Simulation summary

HfVSi2O7 (C2), at 3 GPa by HSE06 hybrid DFT (remark: without LO-TO splitting) => highest-frequency Γ mode without LO–TO splitting 1208 1/cm
Ca3Sr3As4P2 (P-62m) by GGA-PBEsol => elastic constant C33 76.28 GPa, elastic constant C44 31.34 GPa, ν (Hill average) 0.252, longitudinal acoustic velocity (polycrystalline average) 4.733 km s⁻¹, S-wave velocity of the polycrystalline material 2.724 km s⁻¹, elastic Debye temperature θD 300.7 K
wurtzite BeS by r2SCAN meta-GGA => G 69.0 GPa, elastic modulus (E) 167 GPa, Poisson's coefficient ν 0.21, mass density 2.36 g/cm^3, K 97.1 GPa, elastic anisotropy (universal index) 0.15; vs experiment: BeS (F-43m): bulk modulus = 105 GPa; BeS (cubic, F-43m): density = 2.36 g/cm³ (298 K)
Cu2FeAsO6 (P1), 300 K by r2SCAN+U => lattice thermal conductivity 6.3 W/m-K, κL (isotopically pure) 6.3 W/m-K, κ_lat (grain size 100 nm) 4.5 W/m-K, lattice contribution to the thermal diffusivity 1.9 mm²/s, isochoric heat capacity Cv 3.23 MJ/(m³ K), heat-capacity-weighted relative anharmonic linewidth (% of phonon frequency) 2.3
RbPdPuTe3 (P21/m) by r2SCAN+rVV10 => bare plasma frequency ωpl 1.22 eV, root-mean-square Fermi velocity 2.51 ×10⁵ m/s, electrical resistivity times electron MFP 87.8 ×10⁻¹⁶ Ω m², smallest principal plasma frequency 0.21 eV, plasma frequency along the direction where it is highest 2.06 eV, product of resistivity and electron mean free path along the most favourable axis 30.8 ×10⁻¹⁶ Ω m²
K3BS3 (P21/c) by HSE06 hybrid DFT => theoretical smallest valence-to-conduction band separation at the same k-point 3.81 eV
ScCoPdIn (F-43m) by r2SCAN+SOC => magnetocrystalline anisotropy energy per unit volume -0.44 MJ/m³
BaBiSe2F (P4/nmm), +1.5% uniaxial strain along [110], other dimensions held by HSE06 hybrid DFT => ⟨dNN⟩ 2.710 Å, shortest F–neighbor distance in the first coordination shell 2.654 Å, largest F–ligand distance in the first coordination shell 2.654 Å
PbMgBiH (P4/nmm) by r2SCAN meta-GGA => volume per atom 23.4 A^3/atom
AgIn3Te4 (P-4m2) by r2SCAN+rVV10 => first-order pressure coefficient of the electronic gap -41.1 meV/GPa, theoretical ∂Eg/∂(ln V) 1.33 eV, theoretical volume deformation potential of the minimum direct band gap 0.72 eV, K 32.4 GPa
CaB2C6 (Fmm2) by r2SCAN meta-GGA => closest C–C contact distance 1.45 Å, nearest-neighbour bond length d(B–C) 1.51 Å, nearest-neighbour bond length d(Ca–C) 2.65 Å
K4Y3MnTe8 (R-3m) by r2SCAN+rVV10 => bare plasma frequency ωpl 0.76 eV, root-mean-square Fermi velocity 1.91 ×10⁵ m/s, electrical resistivity times electron MFP 176 ×10⁻¹⁶ Ω m², smallest principal plasma frequency 0.27 eV, plasma frequency along the direction where it is highest 0.91 eV, product of resistivity and electron mean free path along the most favourable axis 124 ×10⁻¹⁶ Ω m²